We ran r2SCAN on LiZnSi in P63/mmc and found that its volume is 15.2 A^3/atom. We ran HSE06 on RbBi₂F₇ in C2/m and found that its computed E_gap is 6.24 eV. We ran PBEsol+DMFT at 600 K with a fixed double counting on LaMnGa₃ in I4̄m2 (double counting: fixed, kelvin: 600) and found that its proportion of states on the magnetic ions at the poorer edge of the DMFT band gap, defined as 0 if the gap is absent or set by a broad band is 0.0 %. When Li₂CuCoO₄ in P2/m is calculated with r²SCAN+U, the magnetization M is 0.00 μB per atom. We ran PBE on β-cristobalite SiO2 in I-42d (+3% biaxial strain in the (001) plane) and found that its computed E_gap is 5.72 eV. Measurements on unstrained SiO2 (phase not stated) find a band gap of 9.2 eV. When tetragonal platinum(II) sulfide (at p = 5 GPa) is calculated with PET-OMAD-S (machine-learned potential), the volume is 17.6 A^3/atom. As measured, PtS (P42/mmc) at ambient pressure has a volume of 18.36 Å³/atom (diffraction). When potassium tellurite (K₂TeO₃) in P3̄ is calculated with r2SCAN, the volume is 20.1 A^3/atom. Measurements on it find a volume of 20.11 Å³/atom (diffraction). We ran r2SCAN on Pa2C2O in P-3m1 and found that its density is 11.29 g/cm^3 and its cohesive energy per atom is 7.50 eV per atom.